DFT results

- Zr6FeZn2 (space group P-62m): PBEsol mass per unit volume 7.14 g cm⁻³, density of states at the Fermi level 1.16 per eV per atom
- BaFeO2 (space group P4/mmm): r2SCAN net magnetization 0.00 μB/atom
- BaPdH3 (space group Pm-3m): PBEsol calculated bandgap energy 0.00 eV
- HfNbB<sub>2</sub> (space group P4/mmm): r2SCAN mass per unit volume 9.33 g cm⁻³, cohesive energy (E<sub>coh</sub>) 6.88 eV/atom, density of states at the Fermi level 0.31 per eV per atom
- NaTi2O3 (space group P-3m1): r2SCAN, from the Fermi surface ⟨ħω_p⟩ 2.39 eV
- NbVMo (space group I4mm): PBEsol (remark: without LO-TO splitting) highest phonon wavenumber at q = 0 (without LO–TO splitting) 260 1/cm
- Ta<sub>2</sub>SiO<sub>7</sub> (space group P2<sub>1</sub>): PBE net magnetization 0.00 μB/atom
- ThCoSi<sub>3</sub> (space group I4mm): phonons alone in r2SCAN, at 300 K r2SCAN electron mean free path at room temperature 8.9 nm
- thorium(IV) chloride (ThCl<sub>4</sub>) (space group I4<sub>1</sub>/amd): r2SCAN volume per atom 27.7 Å3/atom [lab value: volume = 26.88 Å³/atom (diffraction)]
- HgZnSe<sub>2</sub> (space group R3m): PBEsol Hill-averaged shear modulus G<sub>H</sub> 19.26 GPa, polycrystalline Young's modulus (Hill) 51.85 GPa, single-crystal elastic constant C11 83.21 GPa, single-crystal elastic constant C12 40.76 GPa, single-crystal elastic constant C13 39.79 GPa, single-crystal elastic constant C33 100.5 GPa
- MnOF (space group P4<sub>1</sub>2<sub>1</sub>2): a learned potential, which relaxed it where DFT didn't volume of the structure optimised with an ML potential alone 10.56 Å3/atom, ML-potential formation energy at its own relaxed geometry -2.359 eV/atom, energy above the convex hull after relaxation with a machine-learned potential alone 52 meV/atom
- ScSiTe<sub>3</sub> (space group R-3), temperature: 300: Boltzmann equation in r2SCAN+rVV10 BTE-calculated mean phonon thermal conductivity κ<sub>ph</sub> at room temperature using the r²SCAN functional 4.87 W/mK, smallest eigenvalue of the κ<sub>L</sub> tensor at room temperature (r2SCAN-BTE) 1.17 W/mK, lattice thermal conductivity anisotropy κ<sub>max</sub>/κ<sub>min</sub> at room temperature (dispersion-corrected r2SCAN) 5.8, r2SCAN+vdW average phonon linewidth-to-frequency ratio at room temperature 1.0 %, r2SCAN BTE coherent share of κ<sub>lat</sub> at room temperature 2 %